DFT results

Compound & Space group & Case & Functional & Volume [Å^3/atom] & experiment \\
\hline
tetragonal AuLa$_{2}$LiO$_{2}$Te$_{2}$ & P$\bar{4}$m2 & - & r2SCAN & 22 & - \\
tetragonal Al$_{3}$NiRu$_{2}$ & P4/mmm & uniaxial strain ∥ [001]: -1.6% & r2SCAN & 13 & - \\
MgHgSe2 & I-42d & - & r2SCAN+rVV10 & 27 & - \\
NaAgPdF6 & P-31c & - & r2SCAN & 14 & - \\
δ-yttrium(II) hydride & Fm$\bar{3}$m & - & vdW-DF2 & 12 & volume = 11.71 Å³/atom (diffraction) \\
Zr2CuSi2 & C2/m & - & r2SCAN & 16 & - \\
Rb3As & P63/mmc & - & r2SCAN+rVV10 & 42 & - \\
monoclinic CuI$_{3}$Li$_{2}$ & Cc & - & r2SCAN+rVV10 & 30 & - \\
triclinic Br$_{2}$CoO$_{3}$Sb$_{2}$ & P$\bar{1}$ & - & r2SCAN+U+rVV10 & 20 & - \\
orthorhombic Al$_{2}$AsGa$_{2}$N$_{2}$P & Amm2 & m/n superlattice, m = 1, n = 1 & r2SCAN & 16 & - \\
rhombohedral CGaW$_{2}$ & R3m & - & HSE06 & 13 & - \\
CuAlTe2 & I-42d & -3% biaxial strain in the (100) plane & r2SCAN & 27 & - \\